Computed values

[r²SCAN+rVV10] monoclinic Ba2SnSe2S2 in P21/m, calculated at 300 K: median mean free path Λ of thermal energy carriers = 13 nm, median phonon group velocity (heat-carrying modes) = 1.8 km s⁻¹, median lifetime of heat-carrying phonons = 6.9 ps
[r²SCAN+rVV10] rhombohedral Mg2SeBr2 in R-3m: rms atomic displacement of magnesium per Cartesian direction at 298 K = 0.116 angstrom, rms atomic displacement of selenium per Cartesian direction at 298 K = 0.098 angstrom, rms atomic displacement of bromine per Cartesian direction at 298 K = 0.113 angstrom
[DFT-r2SCAN] M-niobium(V) oxide (remark: has imaginary modes): high-frequency dielectric constant = 4.80, optical refractive index = 2.19, refractive index anisotropy (Δn) = 0.120, electronic zero-frequency reflectivity R(0) = 0.139, electronic polarisability = 13.3 Å³ per formula unit, ωLO,max = 1015 cm^-1 [lab value: Nb2O5 (B, C2/c): refractive index = 2.64 (at 632.8 nm)]
[DFT-r2SCAN] Ti2RuPt in P4/mmm: lightness (L*) = 75, redness (a*) = 4, CIELAB b* = -1, C* (CIELAB color) = 4
[MS2] B2 zirconium cobalt in Pm-3m: formation energy per atom = -0.40 eV atom⁻¹ [lab value: formation enthalpy = -71.6 kJ/mol, or -0.371 eV/atom (298 K, direct synthesis calorimetry)]
[DFT-HSE06] monoclinic PbPt(PO4)2 in C2/m: computed direct gap Eg^dir = 3.45 eV, computed fundamental gap including spin–orbit effects = 3.32 eV, computed minimum direct band gap with spin-orbit coupling = 3.48 eV
[r²SCAN+rVV10] TiO(20-1) [C2/m]/AcOBr(001) [P4/nmm] (remark: this method failed a lab check: work of separation): interface separation energy = 0.45 J/m²
[DFT-r2SCAN] Ge(111) covered by ScIr: interface energy E_int = 0.69 J/m²